DFT results

| Compound | Space group | measured | Functional | Cell volume per atom [Å3/atom] |
|---|---|---|---|---|
| trigonal Zn2PCl | P3m1 | - | r2SCAN+rVV10 | 22.0 |
| orthorhombic rubidium molybdenum selenide (Rb2MoSe4) | Pnma | - | HSEsol | 32.6 |
| Zr5Si3B | P63/mcm | - | r²SCAN | 17.5 |
| hexagonal intermetallic LiPt | P-6m2 | volume = 13.62 Å³/atom (diffraction) | r²SCAN | 13.6 |